Simulation summary

- B2 YAu [No. 221]: PET-OMAD-S (machine-learned potential) V/N 22.3 Å3/atom; vs observed: volume 22.54 Å³/atom (diffraction)